DFT results

## Ag₄Ca₅Si₄ (Immm)
a learned potential, on a structure that the potential relaxed and DFT didn't results
equilibrium volume V0 from ML force field relaxation only (no DFT relaxation): 22.82 A^3/atom
energy of formation ΔEf from a machine-learned interatomic potential at the geometry optimized with that potential rather than DFT: -0.349 eV per atom
energy relative to competing phases from a machine-learning potential, on a geometry optimized with the potential but not with DFT: 49 meV atom⁻¹

## TaNaO₃ (R3m)
r²SCAN results
formation enthalpy: -2.88 eV per atom
experiment: TaNaO3 (orthorhombic perovskite, Pnma): formation enthalpy -2.856 eV/atom (powder, 298 K, oxide melt solution calorimetry with thermochemical cycle)

## Sn₂BaLi (Cmcm)
r²SCAN results
mean atomic volume: 29.4 A^3/atom

## LaCs₃I₄Br₂ (P-4)
r²SCAN results
theoretical density: 4.21 g cm⁻³
energy above the convex hull of competing phases: 9 meV atom⁻¹
cohesive energy Ec: 3.30 eV per atom

## Mg8Mo5Pd7 (P4/mmm)
GGA-PBEsol results
magnetic moment: 0.00 Bohr magnetons per atom

## NbS₂Cl₂ (C2/m), ultrathin sheet, 2 layers
PBE+D3(BJ) results
cleavage energy Ecl: 0.29 J m⁻²

## LaKCs₂F₆ (Fm-3m)
r²SCAN results
remark: without LO-TO splitting
highest-frequency Γ mode without LO–TO splitting: 468 1/cm

## Fe2O(AsO4) (I41/amd)
r²SCAN results
maximum local magnetic moment: 3.72 μB
volume magnetization μ0M: 0.00 T
abs(P(EF)): 0.0 %
energy of the lowest non-ferromagnetic order relative to the ferromagnetic state: -65 meV per magnetic atom

## Ni₄VP₁₆ (C2/c)
r2SCAN, from the optical spectrum results
plasma frequency of the Drude term: 1.73 eV

## CuBa₂O₂Cl (R-3m), +2% biaxial strain in the (0001) plane, other dimensions held
GGA-PBEsol results
minimum optical phonon frequency ω_min at the Γ point (imaginary modes negative): 42.90 1/cm
mean high-frequency relative permittivity: 3.702
zero-frequency electronic refractive index (directional average): 1.924
linear birefringence (e-ray index minus o-ray index): -0.090

## NbAgO₃ (R3c)
r²SCAN results
theoretical density: 6.73 g cm⁻³
energy above the convex hull of competing phases: 15 meV atom⁻¹
cohesive energy Ec: 5.64 eV per atom
experiment: NbAgO3 (perovskite type): density 6.782 g/cm³ (X-ray cell volume)

## NbVCP (R3m)
GGA-PBEsol results
minimum optical phonon frequency ω_min at the Γ point (imaginary modes negative): 218.1 1/cm

## NiCoSi₄ (P4/mmm), -4.5% biaxial strain in the (001) plane, other dimensions held
GGA-PBEsol results
minimum optical phonon frequency ω_min at the Γ point (imaginary modes negative): 222.2 1/cm

## GaTlSeTe (P6₃mc), ultrathin sheet, 2 layers
PBE+D3(BJ) results
cleavage energy Ecl: 0.33 J m⁻²

## Rh₃H₈ (I4/mmm)
r2SCAN with the coupling to phonons results
electronic specific heat coefficient γ calculated with r2SCAN: 4.49 mJ/(mol K²)

## rhombohedral Sb
GGA-PBEsol results
mean atomic volume: 29.8 A^3/atom
experiment: volume 29.96 Å³/atom (4 K, diffraction)

## Co₆MoTi (P-6m2)
GGA-PBEsol results
theoretical density: 9.370 g cm⁻³
avg. NN distance rNN: 2.438 Å
unit-cell parameter a: 5.020 Å
unit-cell parameter c: 4.039 Å
Mo-site bond length averaged over the 12 nearest neighbours: 2.512 Å

## Au₂MgF₈ (P-1)
r²SCAN results
magnetic moment: 0.00 Bohr magnetons per atom

## ZnTl₂F₄ (I4/mmm)
r²SCAN results
r2SCAN-calculated ε_inf: 3.40

## Mg₂SiSe₄ (I-4)
HSEsol results
mean atomic volume: 24.9 A^3/atom

## cubic perovskite Rh₃YB
MS2 results
formation enthalpy: -0.73 eV per atom

## CsCo2O4 (I-4)
r²SCAN results
theoretical density: 3.90 g cm⁻³
energy above the convex hull of competing phases: 141 meV atom⁻¹
cohesive energy Ec: 4.36 eV per atom

## TlCsTe₂ (I4/mcm)
GGA-PBE results
theoretical density: 5.74 g cm⁻³
energy above the convex hull of competing phases: 46 meV atom⁻¹
cohesive energy Ec: 2.43 eV per atom

## NaB₃O₅ (P2₁)
r2SCAN+rVV10 results
computed bandgap energy: 6.04 eV

## BeLiN (P2₁/c)
HSE results
computed bandgap energy: 3.22 eV

## ThNCl (P4/nmm)
r2SCAN+D4 results
theoretical density: 8.07 g cm⁻³
energy above the convex hull of competing phases: -323 meV atom⁻¹

## Pb2SSe (R-3m), (11-20) surface, 8.6 Å film
r2SCAN+rVV10 results
computed bandgap energy: 1.52 eV
experiment: bulk PbS0.5Se0.5 (alloy, Fm-3m): band gap 0.33 eV (300 K)

## B2 CoAl (Pm-3m), -1% uniaxial strain along [001]
SevenNet-l3i5 (machine-learned potential) results
energy difference ΔE with respect to the unstrained lattice: 0.565 meV atom⁻¹
axial stress under uniaxial loading (tensile positive): -1.567 GPa

## Sr₂CaNBi (P4/mmm)
LDA results
remark: doubtful: the cell and its end members may not have kept one structure
ΔH_mix relative to Ca₃NBi (Pm-3m) and Sr₃NBi (Pm-3m): 15.11 meV atom⁻¹

## Ni3Si (Pm-3m), at 3 GPa
r²SCAN results
mean atomic volume: 10.3 A^3/atom

## UW4C4 (I4/m)
GGA-PBE results
theoretical density: 15.37 g cm⁻³
energy above the convex hull of competing phases: 74 meV atom⁻¹
cohesive energy Ec: 8.06 eV per atom
N(EF): 0.84 per eV per atom

## WNb₂BaSe₆ (R32)
r2SCAN+rVV10 results
mean atomic volume: 25.2 A^3/atom